| compound | space group | case | experimental value | functional | remark | result |
|---|---|---|---|---|---|---|
| Bi4V2O11 | P-1 | O vacancy, site 2i at 0.44 0.81 0.14 | - | r2SCAN with HSE06 band edges | further charges may be stable | transition level above valence band (+2/+1) 2.22 eV; transition level below conduction band (+2/+1) 1.08 eV |
| SnAu | Pnma | - | - | DFT-r2SCAN | - | states at the Fermi level per eV per atom of its element (Au 5d) 0.10; states at the Fermi level per eV per atom of its element (Sn 5s) 0.094; states at the Fermi level per eV per atom of its element (Sn 5p) 0.54 |
| Pd9Mg2Cd | P-3m1 | - | - | SevenNet-0 (machine-learned potential) | - | volume 16.0 Å³/atom |
| Bi2MoS | C2/m | - | - | r2SCAN+rVV10 | - | interband ε2 (3 eV) 16; interband ε2 (5 eV) 8.8 |
| SrCuS2 | P4/nmm | - | - | DFT-r2SCAN | - | reflectance (450 nm) 13 %; reflectance (550 nm) 13 %; reflectance (633 nm) 18 %; reflectance (650 nm) 19 % |
| TiCu2Se3 | P21/m | - | - | r2SCAN+rVV10 | - | energy above hull 32 meV/atom; cohesive energy 4.28 eV/atom; density 5.65 g/cm³ |
| ZnRu2Nb | Fm-3m | - | - | MACE-MPA-0 (machine-learned potential) | - | longitudinal speed of sound in a polycrystal 6.082 km/s; transverse speed of sound in a polycrystal 3.212 km/s; elastic Debye temperature 432.8 K |
| BiBaO2I | I4mm | - | - | r2SCAN+D4 | - | static permittivity 24.8 |
| Bi2OS2 | P4/nmm | evaluated at temperature T = 300 K | - | r2SCAN+rVV10 | - | frequency below which heat is carried (50%) 51 cm-1; frequency below which heat is carried (90%) 215 cm-1 |
| TiPd6Sn | P4/mmm | - | - | DFT-r2SCAN | - | field gradient Vzz (Ti) 0.45 ×10²¹ V/m²; field gradient's asymmetry (Ti) 0.00; quadrupole coupling size (Ti) 2.71 MHz; highest NQR line (Ti) 0.580 MHz; field gradient Vzz (Sn) 1.26 ×10²¹ V/m²; field gradient's asymmetry (Sn) 0.00 |
| PtNb4Ta5 | P4/mmm | - | - | DFT-r2SCAN | - | states at Fermi level with spin-orbit coupling 1.05 per eV per atom; cohesive energy with spin-orbit coupling 6.96 eV/atom |
| Lu6Si4O17 | P2/c | - | - | DFT-r2SCAN | - | gap slope with pressure 27.5 meV/GPa; calculated gap slope with log volume -3.58 eV; calculated least direct gap slope with log volume -3.58 eV; hydrostatic bulk modulus 130 GPa |
| TlLaGeSe4 | Pbca | Se vacancy, site 8c at 0.09 0.66 0.7 | - | r2SCAN+rVV10 with HSE06 band edges | further charges may be stable | transition level above valence band (+2/0) 0.43 eV; transition level below conduction band (+2/0) 1.56 eV |
| Fe3TeO8 | P2 | evaluated at temperature T = 600 K | - | r2SCAN+U | - | frequency below which heat is carried in 100 nm grains (50%) 99 cm-1; frequency below which heat is carried in 100 nm grains (90%) 266 cm-1 |
| MnGeB2O6 | R-3 | - | - | r2SCAN+U | - | rms displacement at 298 K (Mn, c) 0.073 Å; rms displacement at 298 K (Mn, perpendicular to c) 0.076 Å; rms displacement at 298 K (Ge, c) 0.061 Å; rms displacement at 298 K (Ge, perpendicular to c) 0.053 Å; rms displacement at 298 K (B, c) 0.074 Å; rms displacement at 298 K (B, perpendicular to c) 0.060 Å |
| Sc2GeO5 | C2/c | - | - | DFT-HSE06 | - | calculated band gap 6.12 eV |
| Ti2Fe5SiB2 | P4/mbm | - | - | DFT-r2SCAN | - | states at the Fermi level 0.32 per eV per atom |
| BaMgAu2Sn | I-4m2 | - | - | DFT-r2SCAN | - | interband ε2 (3 eV) 11; interband ε2 (5 eV) 5.2 |
| Ga5Co2Ti | I4/mmm | - | - | DFT-r2SCAN | - | energy of formation -0.28 eV/atom |
| FeNiCu2 | P4mm | - | - | PET-OMat-S (machine-learned potential) | - | lowest optical phonon at the zone centre (negative if imaginary) 132.4 cm⁻¹ |
| Pt2InBi | P-6m2 | - | - | DFT-r2SCAN | - | plasma frequency 6.24 eV; rms Fermi velocity 9.05 ×10⁵ m/s; resistivity times mean free path 12.0 ×10⁻¹⁶ Ω m²; lowest plasma frequency 4.53 eV; highest plasma frequency 6.94 eV; resistivity times mean free path along best axis 9.94 ×10⁻¹⁶ Ω m² |
| BaCa2Zr2O7 | Imm2 | - | - | DFT-HSE06 | - | calculated least direct gap 5.10 eV; calculated band gap with spin-orbit coupling 4.52 eV |
| Sb2Se3 | C2/m | - | Sb2Se3 (Pnma): bulk modulus 30 GPa (powder, pressure-volume equation of state); Sb2Se3 (orthorhombic, Pnma): density 5.8 g/cm³ | r2SCAN+rVV10 | - | shear modulus 18.2 GPa; Young's modulus 45.0 GPa; Poisson ratio 0.23; density 5.75 g/cm³; hydrostatic bulk modulus 26.2 GPa; universal anisotropy index 1.8 |
| monolayer WTeSe stacked on monolayer MoTe2 | - | - | - | r2SCAN+rVV10 | - | binding energy 17.37 meV/Å²; spacing 3.695 Å; interface dipole 0.057 eV |